When Cs2TlBiF6 (No. 225) is calculated with r2SCAN+rVV10, the cell volume per atom is 23 Å3/atom. Measurements on it find a volume of 23.01 Å³/atom (diffraction).